Calculated properties

Calculations on Ag15ZnIn4 (P4/mmm) with r2SCAN meta-GGA yield a ΔE_hull of 15 meV atom⁻¹, a cohesive energy per atom of 2.74 eV per atom, a DOS at the Fermi level of 0.28 per eV per atom, a band-structure Sommerfeld coefficient γ_band of 13.0 mJ/(mol K²) and a volumetric mass density of 9.89 g/cm3.
Calculations on Zr2PdTe4 (C2/m, no. 12) with r²SCAN+rVV10 yield a ΔE_hull of 43 meV atom⁻¹, a cohesive energy per atom of 4.69 eV per atom, a DOS at the Fermi level of 0.27 per eV per atom, a band-structure Sommerfeld coefficient γ_band of 4.41 mJ/(mol K²), a volumetric mass density of 7.21 g/cm3 and a formation energy with SOC of -0.907 eV per atom.
With r2SCAN meta-GGA, we obtain for Al3Y5 (I4/mcm, no. 140) a ΔE_hull of 7 meV atom⁻¹, a cohesive energy per atom of 4.29 eV per atom, a DOS at the Fermi level of 0.69 per eV per atom, a band-structure Sommerfeld coefficient γ_band of 13.04 mJ/(mol K²) and a volumetric mass density of 4.00 g/cm3.
Calculations on In2ZnSc (Ama2, no. 40) with r2SCAN meta-GGA yield a ΔE_hull of 86 meV atom⁻¹, a cohesive energy per atom of 2.88 eV per atom, a DOS at the Fermi level of 0.31 per eV per atom, a band-structure Sommerfeld coefficient γ_band of 2.96 mJ/(mol K²) and a volumetric mass density of 6.86 g/cm3.
With r2SCAN meta-GGA, we obtain for VPt7 (I4/mmm) a ΔE_hull of 21 meV atom⁻¹, a cohesive energy per atom of 5.85 eV per atom, a DOS at the Fermi level of 1.18 per eV per atom, a band-structure Sommerfeld coefficient γ_band of 22.16 mJ/(mol K²), a volumetric mass density of 19.58 g/cm3 and a formation energy with SOC of -0.285 eV per atom.
With r2SCAN meta-GGA, we obtain for Ga4IrRuSc2 (Amm2, no. 38) a ΔE_hull of 75 meV atom⁻¹, a cohesive energy per atom of 4.78 eV per atom, a DOS at the Fermi level of 0.60 per eV per atom, a band-structure Sommerfeld coefficient γ_band of 11.44 mJ/(mol K²), a volumetric mass density of 8.26 g/cm3 and a formation energy with SOC of -0.670 eV per atom.
Calculations on Ac2Sc2Ge2C (I4/mmm) with r2SCAN meta-GGA yield a ΔE_hull of 0.0 meV atom⁻¹, a cohesive energy per atom of 5.26 eV per atom, a DOS at the Fermi level of 0.07 per eV per atom, a band-structure Sommerfeld coefficient γ_band of 1.19 mJ/(mol K²), a volumetric mass density of 6.75 g/cm3 and a formation energy with SOC of -0.903 eV per atom.
Calculations on SnAlZn2Sr (I4mm, no. 107) with r2SCAN meta-GGA yield a ΔE_hull of 39 meV atom⁻¹, a cohesive energy per atom of 2.67 eV per atom, a DOS at the Fermi level of 0.24 per eV per atom, a band-structure Sommerfeld coefficient γ_band of 2.80 mJ/(mol K²), a volumetric mass density of 5.37 g/cm3 and a formation energy with SOC of -0.354 eV per atom.
With r2SCAN meta-GGA, we obtain for Co2ScP2 (P-3m1, no. 164) a ΔE_hull of 66 meV atom⁻¹, a cohesive energy per atom of 4.98 eV per atom, a DOS at the Fermi level of 0.61 per eV per atom, a band-structure Sommerfeld coefficient γ_band of 7.20 mJ/(mol K²) and a volumetric mass density of 5.37 g/cm3.
With r2SCAN meta-GGA, we obtain for GaPdYCa (Amm2, no. 38) a ΔE_hull of 89 meV atom⁻¹, a cohesive energy per atom of 3.95 eV per atom, a DOS at the Fermi level of 0.94 per eV per atom, a band-structure Sommerfeld coefficient γ_band of 8.80 mJ/(mol K²) and a volumetric mass density of 5.35 g/cm3.
With r²SCAN+U, we obtain for NiZnPb2O6 (R3, no. 146) a ΔE_hull of 9 meV atom⁻¹, a DOS at the Fermi level of 0.007 per eV per atom, a band-structure Sommerfeld coefficient γ_band of 0.17 mJ/(mol K²), a volumetric mass density of 8.75 g/cm3 and a formation energy with SOC of -1.177 eV per atom.
Calculations on AlAu3Sr2 (Fmmm, no. 69) with r2SCAN meta-GGA yield a ΔE_hull of 62 meV atom⁻¹, a cohesive energy per atom of 3.62 eV per atom, a DOS at the Fermi level of 0.56 per eV per atom, a band-structure Sommerfeld coefficient γ_band of 7.98 mJ/(mol K²), a volumetric mass density of 8.54 g/cm3 and a formation energy with SOC of -0.727 eV per atom.
Calculations on SnAl3Y2 (Pmm2, no. 25) with r2SCAN meta-GGA yield a ΔE_hull of 79 meV atom⁻¹, a cohesive energy per atom of 4.23 eV per atom, a DOS at the Fermi level of 0.39 per eV per atom, a band-structure Sommerfeld coefficient γ_band of 5.52 mJ/(mol K²), a volumetric mass density of 4.55 g/cm3 and a formation energy with SOC of -0.518 eV per atom.
With r2SCAN meta-GGA, we obtain for InIr2RhMg2Y3 (Amm2, no. 38) a ΔE_hull of 24 meV atom⁻¹, a cohesive energy per atom of 4.94 eV per atom, a DOS at the Fermi level of 0.65 per eV per atom, a band-structure Sommerfeld coefficient γ_band of 13.86 mJ/(mol K²), a volumetric mass density of 8.17 g/cm3 and a formation energy with SOC of -0.720 eV per atom.
With r²SCAN+rVV10, we obtain for 6R-tantalum(IV) selenide (TaSe2) (R3m, no. 160) a ΔE_hull of 9 meV atom⁻¹, a cohesive energy per atom of 5.51 eV per atom, a DOS at the Fermi level of 0.50 per eV per atom, a band-structure Sommerfeld coefficient γ_band of 3.57 mJ/(mol K²) and a volumetric mass density of 8.49 g/cm3. In the lab, TaSe2 (2H, P63/mmc) shows a density of 8.66 g/cm³. In the lab, TaSe2 (P63/mmc) shows a Sommerfeld coefficient of 4.5 mJ/(mol K²) (with the Fermi surface partly gapped by charge-density waves, from the heat capacity).
With r²SCAN+U, we obtain for Fe2Ca2O7 (Imma, no. 74) a ΔE_hull of 135 meV atom⁻¹, a DOS at the Fermi level of 0.17 per eV per atom, a band-structure Sommerfeld coefficient γ_band of 4.3 mJ/(mol K²) and a volumetric mass density of 4.16 g/cm3.
Calculations on AlPtMn (P63/mmc, no. 194) with r2SCAN meta-GGA yield a ΔE_hull of 0.0 meV atom⁻¹, a cohesive energy per atom of 5.00 eV per atom, a DOS at the Fermi level of 0.31 per eV per atom, a band-structure Sommerfeld coefficient γ_band of 2.22 mJ/(mol K²), a volumetric mass density of 10.29 g/cm3 and a formation energy with SOC of -0.812 eV per atom.
With r2SCAN meta-GGA, we obtain for TiTa3Fe4 (P4/mmm) a ΔE_hull of 42 meV atom⁻¹, a cohesive energy per atom of 5.99 eV per atom, a DOS at the Fermi level of 0.56 per eV per atom, a band-structure Sommerfeld coefficient γ_band of 10.48 mJ/(mol K²), a volumetric mass density of 12 g/cm3 and a formation energy with SOC of -0.099 eV per atom.
With r2SCAN meta-GGA, we obtain for Co2FeSc (R-3m, no. 166) a ΔE_hull of 41 meV atom⁻¹, a cohesive energy per atom of 4.76 eV per atom, a DOS at the Fermi level of 0.66 per eV per atom, a band-structure Sommerfeld coefficient γ_band of 6.24 mJ/(mol K²) and a volumetric mass density of 6.68 g/cm3.
With r2SCAN meta-GGA, we obtain for Co2YP2 (I4/mmm, no. 139) a ΔE_hull of 0.0 meV atom⁻¹, a cohesive energy per atom of 5.10 eV per atom, a DOS at the Fermi level of 0.40 per eV per atom, a band-structure Sommerfeld coefficient γ_band of 4.65 mJ/(mol K²) and a volumetric mass density of 6.50 g/cm3.
Calculations on In2Pt9Mn (P4/mmm, no. 123) with r2SCAN meta-GGA yield a ΔE_hull of 7 meV atom⁻¹, a cohesive energy per atom of 5.38 eV per atom, a DOS at the Fermi level of 0.85 per eV per atom, a band-structure Sommerfeld coefficient γ_band of 23.9 mJ/(mol K²), a volumetric mass density of 17.9 g/cm3 and a formation energy with SOC of -0.423 eV per atom.
Calculations on MoVS4 (P-6m2, no. 187) with r²SCAN+rVV10 yield a ΔE_hull of 7 meV atom⁻¹, a cohesive energy per atom of 4.89 eV per atom, a DOS at the Fermi level of 0.12 per eV per atom, a band-structure Sommerfeld coefficient γ_band of 1.62 mJ/(mol K²) and a volumetric mass density of 4.26 g/cm3.
With r2SCAN meta-GGA, we obtain for Sn2ZnCa8 (C2/m, no. 12) a ΔE_hull of 42 meV atom⁻¹, a cohesive energy per atom of 2.66 eV per atom, a DOS at the Fermi level of 0.40 per eV per atom, a band-structure Sommerfeld coefficient γ_band of 10.4 mJ/(mol K²), a volumetric mass density of 2.89 g/cm3 and a formation energy with SOC of -0.423 eV per atom.
Calculations on Al2Ir2Co2MnZr (P-4m2, no. 115) with r2SCAN meta-GGA yield a ΔE_hull of 6 meV atom⁻¹, a cohesive energy per atom of 5.68 eV per atom, a DOS at the Fermi level of 0.18 per eV per atom, a band-structure Sommerfeld coefficient γ_band of 3.44 mJ/(mol K²), a volumetric mass density of 10.5 g/cm3 and a formation energy with SOC of -0.701 eV per atom.